Computed values

With r2SCAN+rVV10, we obtain for Sn19Zn4Sr3Ba (space group No. 146) a B0 of 43 GPa. Calculations on Tl2Ag3(PO4)3 (space group C2/c) with r2SCAN yield a B0 of 84 GPa. Calculations on GaTaO4 (space group Cmmm) with LDA yield a B0 of 228 GPa. With MACE-MPA-0 (machine-learned potential), we obtain for Sc3Ag2Cu (space group P-3m1) a B0 of 73 GPa. With PET-OMAD-S (machine-learned potential), we obtain for ordered LiAlSi0.75Ge0.25 (space group No. 215) a B0 of 64 GPa. Calculations on HfNbGeC (space group P-3m1) with r2SCAN yield a B0 of 183 GPa. Calculations on Ga2Y2Te (space group No. 166) with r2SCAN yield a B0 of 71 GPa. With r2SCAN, we obtain for MgAg4O6 (space group No. 166) a B0 of 66 GPa. Calculations on Zr2Zn3Ga3 (space group Pmmm) with r2SCAN yield a B0 of 113 GPa. Calculations on Ti4S7Te (space group R3m) with PBEsol yield a B0 of 51 GPa. Calculations on ordered In0.25Al0.75P0.75Sb0.25 (space group No. 156) with LDA yield a B0 of 73 GPa. Calculations on AlNb2TiC2 (space group No. 194) with MACE-MPA-0 (machine-learned potential) yield a B0 of 222 GPa. With r2SCAN, we obtain for CoTbC (space group No. 131) a B0 of 137 GPa. Calculations on Sb2OSTe (space group No. 12) with HSE06+D3(BJ) yield a B0 of 34 GPa. Calculations on Sn2Pd6Si (space group No. 189) with r2SCAN yield a B0 of 157 GPa. Calculations on TiSiC2 (space group No. 160) with HSE06 yield a B0 of 200 GPa. Calculations on InPd2Ca2 (space group No. 15) with r2SCAN yield a B0 of 64 GPa. With r2SCAN, we obtain for Sc2GeC (space group No. 194) a B0 of 109 GPa. Calculations on hexagonal pentatitanium trisilicide with r2SCAN yield a B0 of 148 GPa. In the lab, it shows a bulk modulus of 140 GPa (single crystal, Hill average of elastic constants measured by resonance). With r2SCAN, we obtain for GaRh4NbMg4 (space group No. 38) a B0 of 105 GPa. With r2SCAN+rVV10, we obtain for Th2CCl3 (space group C2/m) a B0 of 37 GPa. With SevenNet-0 (machine-learned potential), we obtain for Ti8FeCoRh2 (space group I4/mmm) a B0 of 169 GPa. With r2SCAN, we obtain for Al2MgB28 (space group No. 8) a B0 of 188 GPa. With r2SCAN, we obtain for Ca5VN5 (space group Pbcm) a B0 of 101 GPa. Calculations on Zr3VC2N2 (space group P-6m2) with PBEsol yield a B0 of 266 GPa. Calculations on La2MgTe4 (space group No. 166) with r2SCAN+D3(BJ) yield a B0 of 27 GPa. Calculations on WLaSr2O6 (space group No. 2) with r2SCAN+U yield a B0 of 129 GPa. Calculations on CsNiPdF5 (space group Imma) with r2SCAN+U yield a B0 of 49 GPa. With PBEsol, we obtain for cobaltosic oxide (space group No. 227) a B0 of 232 GPa. When it is measured, the bulk modulus is 190.5 GPa (polycrystal, 295 K, resonant ultrasound spectroscopy). Calculations on Ag3Cs3Sb2 (space group No. 166) with r2SCAN+rVV10 yield a B0 of 20 GPa. With r2SCAN, we obtain for Ti6RhAs2 (space group P-62m) a B0 of 150 GPa. Calculations on Ga3Rh9Y3Si2 (space group No. 189) with r2SCAN yield a B0 of 170 GPa.